Task: estimate the DFT (PBEsol) result for B1 cesium fluoride.
Answer: longitudinal sound velocity v$_{l}$ (polycrystalline) 2.916 km/s, polycrystalline transverse sound velocity 1.515 km/s and Θ$_{D}$ (elastic) 169.5 K
As measured, it has a Debye temperature of 245 K.

Task: estimate the EAM (force field) result for Ti (Fm-3m).
Answer: longitudinal sound velocity v$_{l}$ (polycrystalline) 5.711 km/s, polycrystalline transverse sound velocity 2.777 km/s and Θ$_{D}$ (elastic) 354.9 K
Experiment gives Ti (P63/mmc) a transverse speed of sound of 3.1 km/s. Experiment gives Ti (hcp, P63/mmc) a longitudinal speed of sound of 6.021 km/s (polycrystal). Experiment gives Ti (α, A3, P63/mmc) a Debye temperature of 415 K.

Task: estimate the PET-OMAD-S (machine-learned potential) result for lithium zinc nitride (LiZnN) (F-43m).
Answer: longitudinal sound velocity v$_{l}$ (polycrystalline) 7.006 km/s, polycrystalline transverse sound velocity 4.286 km/s and Θ$_{D}$ (elastic) 664.4 K

Q: What does DFT (PBEsol) give for antifluorite lithium sulphide (+1.5% biaxial strain in the (110) plane)?
A: The longitudinal sound velocity v$_{l}$ (polycrystalline) is 7.042 km/s, the polycrystalline transverse sound velocity is 4.432 km/s and the Θ$_{D}$ (elastic) is 584.0 K.

Q: What does DFT (PBEsol) give for ZrSiC2 (P3m1) (+1.2% uniaxial strain along [11-20])?
A: The longitudinal sound velocity v$_{l}$ (polycrystalline) is 7.191 km/s, the polycrystalline transverse sound velocity is 3.440 km/s and the Θ$_{D}$ (elastic) is 487.1 K.

Task: estimate the DFT (PBEsol) result for rock-salt CaSe (Fm-3m).
Answer: longitudinal sound velocity v$_{l}$ (polycrystalline) 5.024 km/s, polycrystalline transverse sound velocity 2.984 km/s and Θ$_{D}$ (elastic) 334.8 K

Q: What does PET-OMAD-S (machine-learned potential) give for Sc$_{3}$BSn (Pm-3m)?
A: The longitudinal sound velocity v$_{l}$ (polycrystalline) is 6.238 km/s, the polycrystalline transverse sound velocity is 3.898 km/s and the Θ$_{D}$ (elastic) is 475.1 K.

Task: estimate the DFT (r2SCAN) result for rock-salt LaAs (Fm-3m).
Answer: longitudinal sound velocity v$_{l}$ (polycrystalline) 4.641 km/s, polycrystalline transverse sound velocity 2.714 km/s and Θ$_{D}$ (elastic) 288.9 K

Q: What does PET-OMAD-S (machine-learned potential) give for cubic BaF2 (Fm-3m)?
A: The longitudinal sound velocity v$_{l}$ (polycrystalline) is 4.319 km/s, the polycrystalline transverse sound velocity is 2.108 km/s and the Θ$_{D}$ (elastic) is 262.1 K.
As measured, BaF2 (Fm-3m) has a longitudinal speed of sound of 4.35 km/s (fluorite, polycrystal), a transverse speed of sound of 2.28 km/s (fluorite, polycrystal) and a Debye temperature of 278.7 K (fluorite, single crystal, 295 K, from elastic constants, from Hill average velocities, ultrasonic pulse).

Q: What does DFT (PBEsol) give for NbFeSb (F-43m)?
A: The longitudinal sound velocity v$_{l}$ (polycrystalline) is 5.842 km/s, the polycrystalline transverse sound velocity is 3.148 km/s and the Θ$_{D}$ (elastic) is 406.8 K.
Experimentally, it has a Debye temperature of 375 K (polycrystal, calorimetric, C/T vs T² fit below 11 K).

Task: estimate the LAK result for rock-salt InN (Fm-3m).
Answer: longitudinal sound velocity v$_{l}$ (polycrystalline) 5.999 km/s, polycrystalline transverse sound velocity 3.438 km/s and Θ$_{D}$ (elastic) 483.1 K
As measured, InN (wurtzite, P63mc) has a Debye temperature of 660 K (calorimetric, calorimetry).

Task: estimate the DFT (PBE) result for gallium bismuthide (GaBi) (F-43m) (on the lattice of GaSb).
Answer: longitudinal sound velocity v$_{l}$ (polycrystalline) 3.406 km/s, polycrystalline transverse sound velocity 1.710 km/s and Θ$_{D}$ (elastic) 183.0 K

Task: estimate the MACE-MPA-0 (machine-learned potential) result for In$_{2}$Ga$_{2}$PAs$_{2}$Sb (Pmm2).
Answer: longitudinal sound velocity v$_{l}$ (polycrystalline) 4.141 km/s, polycrystalline transverse sound velocity 2.236 km/s and Θ$_{D}$ (elastic) 246.7 K

Q: What does DFT (PBEsol) give for cadmium(II) oxide (CdO) (Fm-3m)?
A: The longitudinal sound velocity v$_{l}$ (polycrystalline) is 5.090 km/s, the polycrystalline transverse sound velocity is 2.451 km/s and the Θ$_{D}$ (elastic) is 348.5 K.
When it is measured, the Debye temperature is 255 K (NaCl type, 298 K, diffraction, X-ray Debye-Waller factors).

Task: estimate the vdW-DF-cx result for Zn$_{4}$TeSe$_{3}$ (P-43m).
Answer: longitudinal sound velocity v$_{l}$ (polycrystalline) 4.131 km/s, polycrystalline transverse sound velocity 2.081 km/s and Θ$_{D}$ (elastic) 238.2 K

Q: What does PET-OMAD-S (machine-learned potential) give for half-Heusler YNiSb?
A: The longitudinal sound velocity v$_{l}$ (polycrystalline) is 4.896 km/s, the polycrystalline transverse sound velocity is 2.828 km/s and the Θ$_{D}$ (elastic) is 341.2 K.